Simulation summary

[r2SCAN+D3] hcp Er: cell length a = 3.531 Å, c = 5.649 Å [experiment: a = 3.559, c = 5.592 Å (hcp, 293 K)]
[r²SCAN] RbCdInBr6 (space group P312): cell length a = 7.069 Å, c = 7.684 Å, crystal density = 3.955 g/cm3, mean nearest-neighbour distance = 2.792 Å
[GGA-PBEsol] RbCrI₃ (space group C2/m), ferromagnetic: cell length a = 13.63 Å, length of lattice vector b = 7.876 Å, c = 6.718 Å, crystal density = 4.787 g/cm3, mean nearest-neighbour distance = 2.986 Å, interaxial angle β in the conventional cell = 94.66 deg
[r²SCAN] K₂RbBiF₆ (space group R3): cell length a = 6.645 Å, c = 16.21 Å, crystal density = 3.911 g/cm3, mean nearest-neighbour distance = 2.383 Å, shortest K nearest-neighbour distance = 2.601 Å, longest K bond length in the first coordination shell = 2.724 Å
[HSE] ZnC₄H₄O₄ (space group C2): cell length a = 7.603 Å, length of lattice vector b = 6.267 Å, c = 6.429 Å
[r²SCAN] B8 AlAs, aluminum-site hafnium, substitution level 1/18: cell length a = 3.762 Å, c = 5.973 Å, average nearest-neighbor distance at the 6-coordinate dopant site = 2.694 Å, atomic volume change ΔΩ/Ω0 = 1.217 %
[r2SCAN+D3(BJ)] 2H-WS2 (space group P63/mmc), -1% biaxial strain in the (0001) plane: cell length a = 3.137 Å, c = 12.44 Å, crystal density = 7.765 g/cm3, mean nearest-neighbour distance = 2.398 Å, shortest W nearest-neighbour distance = 2.398 Å, longest W bond length in the first coordination shell = 2.398 Å [experiment: unstrained WS2 (2H, P63/mmc): a = 3.153, c = 12.323 Å (X-ray diffraction); unstrained WS2 (hexagonal, P63/mmc): density = 7.5 g/cm³ (298 K)]
[PBE+D3] HgF (space group I4/mmm): cell length a = 3.751 Å, c = 10.942 Å [experiment: a = 3.66, c = 10.9 Å (calomel type (D3_1))]
[HSE] Ba₄Ge₃O₁₀ (space group I4/mmm): cell length a = 3.933 Å, c = 28.70 Å, crystal density = 6.937 g/cm3, mean nearest-neighbour distance = 2.118 Å, shortest O nearest-neighbour distance = 1.864 Å, longest O bond length in the first coordination shell = 1.966 Å
[r²SCAN] Sc6Bi2SbS3 (space group C2/m), +0.8% uniaxial strain along [010]: cell length a = 6.740 Å, length of lattice vector b = 11.78 Å, c = 6.968 Å, crystal density = 5.746 g/cm3, mean nearest-neighbour distance = 2.719 Å, shortest Sb nearest-neighbour distance = 2.911 Å
[r²SCAN] Ni2ZrAl (space group Fm-3m): cell length a = 6.083 Å [experiment: a = 6.12 Å]
[r²SCAN] CaCoGa₄ (space group Cmcm), gallium-site germanium (4-fold site), with 3.12% germanium: cell length a = 4.061 Å, length of lattice vector b = 15.56 Å, c = 6.489 Å, average nearest-neighbor distance at the 4-coordinate dopant site = 2.438 Å, atomic volume change ΔΩ/Ω0 = -0.135 %
[r²SCAN] KMg₄Sb₃ (space group P4/mmm): cell length a = 4.694 Å, c = 11.13 Å, crystal density = 3.397 g/cm3, mean nearest-neighbour distance = 2.980 Å
[r²SCAN] La₄Pt₃Cu (space group Pmm2), platinum-site palladium (site 3 of 3), substitution level 1/12: cell length a = 3.981 Å, length of lattice vector b = 4.509 Å, c = 11.31 Å, average nearest-neighbor distance at the 9-coordinate dopant site = 3.071 Å, atomic volume change ΔΩ/Ω0 = 0.131 %
[r²SCAN] ordered In₀.₂₅Ga₀.₃₇₅Al₀.₃₇₅N (space group R3m): cell length a = 3.012 Å, c = 59.55 Å
[GGA-PBEsol] Sc₂Fe₃Ir (space group R3̄m), iron-site manganese, substitution level 1/12: cell length a = 4.847 Å, c = 12.56 Å, average nearest-neighbor distance at the 6-coordinate dopant site = 2.448 Å, atomic volume change ΔΩ/Ω0 = 0.046 %
[GGA-PBEsol] ordered Hf₀.₅Ti₀.₅NbO₄ (space group Pm), oxygen-site nitrogen (site 4 of 8), substitution level 1/16: cell length a = 6.495 Å, length of lattice vector b = 4.003 Å, c = 8.452 Å, average nearest-neighbor distance at the 3-coordinate dopant site = 1.937 Å, atomic volume change ΔΩ/Ω0 = 0.780 %
[r²SCAN] Cu3PS2Se2 (space group Fmm2): cell length a = 7.484 Å, length of lattice vector b = 7.610 Å, c = 10.51 Å, crystal density = 4.922 g/cm3, mean nearest-neighbour distance = 2.212 Å, average distance d_avg from P to the 4 nearest atoms = 2.182 Å
[r²SCAN] TlPdF₃ (space group Pm3̄m): cell length a = 4.273 Å, crystal density = 7.826 g/cm3, mean nearest-neighbour distance = 2.314 Å [experiment: a = 4.301 Å (cubic perovskite), density = 7.67 g/cm³ (perovskite, X-ray)]
[GGA-PBEsol] Mn₃Fe₄ (space group Fmm2), manganese-site cobalt (next to 2 Fe and 6 Mn), with 8.33% cobalt (remark: doubtful): cell length a = 2.764 Å, length of lattice vector b = 3.929 Å, c = 27.79 Å, average nearest-neighbor distance at the 8-coordinate dopant site = 2.410 Å, atomic volume change ΔΩ/Ω0 = 0.722 %
[GGA-PBEsol] Fe₂InO (space group I4₁/amd) (remark: not the ground state): cell length a = 4.648 Å, c = 11.31 Å, crystal density = 6.594 g/cm3, mean nearest-neighbour distance = 2.112 Å
[GGA-PBEsol] CrIrCo₂ (space group Cmcm): cell length a = 5.100 Å, length of lattice vector b = 8.775 Å, c = 4.016 Å, crystal density = 13.38 g/cm3, mean nearest-neighbour distance = 2.461 Å, minimum nearest-neighbour distance = 2.442 Å
[r²SCAN] B2 TiRu (space group Pm-3m): cell length a = 3.071 Å, crystal density = 8.536 g/cm3, mean nearest-neighbour distance = 2.660 Å, average distance d_avg from Ti to the 8 nearest atoms = 2.660 Å [experiment: a = 3.06 Å (CsCl type)]
[r²SCAN] In₅AlN₅As (space group P1), indium-site zinc (site 3 of 5), substitution level 1/10: cell length a = 3.439 Å, length of lattice vector b = 6.276 Å, c = 9.534 Å, average nearest-neighbor distance at the 4-coordinate dopant site = 2.183 Å, atomic volume change ΔΩ/Ω0 = -2.216 %